Calculated properties

Cl6 In1 Pb1 Sc1 (space group P312) / r2SCAN+rVV10 / mean electron mass: 6.30 m_e
Sm3 Tl5 (space group Cmcm), (110) facet, Tl termination above Sm / r2SCAN / tensile surface stress averaged over directions: 0.9 N/m
Cr2 Gd1 Li1 O8 (space group I$\bar{4}$m2) / r2SCAN / magnetisation: 0.52 T
Cm(HF)(BF$_{4}$)$_{2}$F (space group P2$_{1}$/m) / r2SCAN / electrons per atom (filled shells, H 1s): 0.3 / band centre from the valence band top (filled shells, H 1s): -7.39 eV / electrons per atom (filled shells, F 2p): 5.5 / band centre from the valence band top (filled shells, F 2p): -3.67 eV
Ge1 Pb1 Y1 (space group Pm) / r2SCAN+SOC (remark: doubtful) / density of states within about 0.4 eV of the Fermi level: 0.416 states/eV per atom
B1 LiCl / r2SCAN+D4 / volume: 16 Å³/atom; vs lab value: volume = 17.00 Å³/atom (diffraction)
Cr2 Si2 U1 (space group I4/mmm) / r2SCAN / energy of formation: -0.4 eV/atom
Ag1 K1 N4 O12 (space group P2$_{1}$/c) / r2SCAN / energy above hull: 0.0 meV/atom / cohesive energy: 3.63 eV/atom / density: 2.53 g/cm³
β-Ga$_{2}$O$_{3}$, Zn$_{Ga}$–V$_{O}$ pair / HSE06 / metastable transition level above valence band (+1/0): 3.75 eV / metastable transition level below conduction band (+1/0): 0.44 eV / metastable transition level above valence band (0/-1): 2.56 eV / metastable transition level below conduction band (0/-1): 1.62 eV
Sr$_{2}$TiO$_{4}$(001) on top of PbSe(100) / r2SCAN+rVV10 / work of separation: 0.566 J/m² / shortest distance across: 2.26 Å / interface dipole: -1.28 eV
Fe4 Mg1 Ti3 (space group R$\bar{3}$m) / HSE06 (remark: doubtful) / net moment: 0.5 μB/atom
Cu6 Pd1 Sn1 (space group P$\bar{6}$m2) / r2SCAN / volume: 13 Å³/atom
Mn1 Ru6 Si5 (space group Cmmm), (100) facet, Mn1 Ru6 Si5 termination above Mn1 Ru6 Si5 / r2SCAN / work function: 4.8 eV
Ir1 Pd4 Pt5 Si5 (space group C2), distant dopant pair / OFR2 (remark: doubtful: it includes the strain energy of another functional's geometry) / interaction energy of the pair (negative for attraction): -0.158 eV
BaLaAgTe2Se (space group Cmcm) / r2SCAN+rVV10 / energy above hull: 0.0 meV/atom / cohesive energy: 4.56 eV/atom / density: 6.24 g/cm³ / formation energy with spin-orbit coupling: -1.667 eV/atom
Br6 Ca1 Cr1 K1 (space group P$\bar{3}$1c) / r2SCAN+U+rVV10 / mean electron mass: 22.00 m_e